| Compound | Space group | measured | Theory | Result |
|---|---|---|---|---|
| Pb2ZrTiO6 | I4mm | PbZr0.5Ti0.5O3 (perovskite, P4mm): electronic permittivity = 5.64 (film, spectroscopic ellipsometry) | DFT (r2SCAN) | directionally averaged high-frequency permittivity 6.00; mean polar optical phonon energy 50 meV; average phonon energy ⟨ħω⟩ 36 meV |
| CdSe | P63mc | CdSe (phase not stated): electronic permittivity = 6.2 (optical frequency) | r2SCAN+rVV10 and r2SCAN | directionally averaged high-frequency permittivity 6.44 |
| Sr4Al6WO16 | I-43m | - | DFT (r2SCAN) | directionally averaged high-frequency permittivity 2.61 |